Calculated properties

PET-OMAD-S (machine-learned potential) predicts that O3-NaScO2 has a lowest optical-branch frequency at the BZ center (negative for an imaginary mode) of 162.9 cm⁻¹, an average linear CTE at 300 K of 13.84 10⁻⁶/K, a linear thermal expansion coefficient perpendicular to the c axis at 300 K of 11.76 10⁻⁶/K, a CTE ∥ c at 300 K of 18.00 10⁻⁶/K, a Grüneisen γ(300 K) of 1.448 and a heat capacity at constant pressure (300 K) of 82.32 J/(mol K).

PET-MAD corrected by r2SCAN, by thermodynamic integration predicts that Pt2In3 (space group P-3m1) has a melting temperature Tm of 1215 K, a heat of fusion by a potential corrected by DFT of 94.5 kJ/mol and a relative volume change upon melting from a DFT-corrected interatomic potential of 5.4 %.

PET-OMAD-S (machine-learned potential) predicts that ordered AlSb0.25P0.75 (space group P-43m) has an average linear CTE at 300 K of 3.341 10⁻⁶/K, a Grüneisen γ(300 K) of 0.459, a heat capacity at constant pressure (300 K) of 42.80 J/(mol K) and a standard entropy at 298.15 K of 49.30 J/(mol K).

r2SCAN+rVV10, harmonic predicts that RhPdAs (space group P4/nmm) has a ratio of the frequencies just above and just below the lowest phonon gap in r2SCAN (1 for a gapless spectrum) of 1, a r2SCAN zero-point vibrational energy of 29.0 meV atom⁻¹ and a r²SCAN-calculated S_vib at 298 K of 110.7 J/(mol K).

GGA-PBEsol gives AlB2-type TiB2 (space group P6/mmm) a lowest optical-branch frequency at the BZ center (negative for an imaginary mode) of 525.9 cm⁻¹, an average linear CTE at 300 K of 4.680 10⁻⁶/K, a linear thermal expansion coefficient perpendicular to the c axis at 300 K of 3.453 10⁻⁶/K, a CTE ∥ c at 300 K of 7.133 10⁻⁶/K, a Grüneisen γ(300 K) of 1.286 and a heat capacity at constant pressure (300 K) of 43.74 J/(mol K). Experimentally, it has a linear thermal expansion coefficient of 8.1 10⁻⁶/K (commercial ceramic), a linear thermal expansion coefficient of 6.63 10⁻⁶/K (polycrystal, in the basal plane, 298 to 1023 K, high-temperature X-ray diffraction), a linear thermal expansion coefficient of 9.3 10⁻⁶/K (along c, 300 to 1073 K, push-rod dilatometry) and a heat capacity of 42.87 J/(mol K) (polycrystal, 293 K, evaluated fit to published specific heat data).

PET-MAD, quasi-harmonic to first order, at constant pressure, on a structure that the potential relaxed and DFT didn't predicts that LiSiBO4 (space group I-4) has a constant-pressure heat capacity at 300 K from a machine-learning potential of 102.9 J/(mol K).

GGA-PBEsol gives YB2C2 (space group P4/mbm) a lowest optical-branch frequency at the BZ center (negative for an imaginary mode) of 157.4 cm⁻¹, an average linear CTE at 300 K of 5.938 10⁻⁶/K, a Grüneisen γ(300 K) of 1.207, a heat capacity at constant pressure (300 K) of 71.85 J/(mol K) and a standard entropy at 298.15 K of 60.25 J/(mol K).

a learned potential, quasi-harmonic to first order, at constant pressure, on a structure that the potential relaxed and DFT didn't predicts that LuNi2In (space group Fm-3m) has a constant-pressure heat capacity at 300 K from a machine-learning potential of 98.8 J/(mol K).

a learned potential, harmonic, at constant volume, on a structure that the potential relaxed and DFT didn't gives HfOsGe (space group Pnma) (element: Ge) a lattice specific heat Cv at 298 K (harmonic phonons, ML potential) of 70.5 J/(mol K).

GGA-PBEsol gives SrZnPF (space group P4/nmm) a lowest optical-branch frequency at the BZ center (negative for an imaginary mode) of 78.82 cm⁻¹, an average linear CTE at 300 K of 15.83 10⁻⁶/K, a Grüneisen γ(300 K) of 1.429, a heat capacity at constant pressure (300 K) of 93.80 J/(mol K) and a standard entropy at 298.15 K of 122.12 J/(mol K).

PET-OMAD-S (machine-learned potential) gives fluorite-type barium fluoride (BaF2) a lowest optical-branch frequency at the BZ center (negative for an imaginary mode) of 174.5 cm⁻¹, an average linear CTE at 300 K of 20.83 10⁻⁶/K, a Grüneisen γ(300 K) of 1.921, a heat capacity at constant pressure (300 K) of 72.60 J/(mol K) and a standard entropy at 298.15 K of 98.97 J/(mol K). Experiment gives BaF2 (Fm-3m) a Grüneisen parameter of 1.8, a heat capacity of 72.221 J/(mol K) (298.15 K) and a standard entropy of 96 J/(mol K) (298 K).

a learned potential, harmonic, at constant volume, on a structure that the potential relaxed and DFT didn't gives La2IClO6 (space group P1) (element: I) a lattice specific heat Cv at 298 K (harmonic phonons, ML potential) of 193 J/(mol K).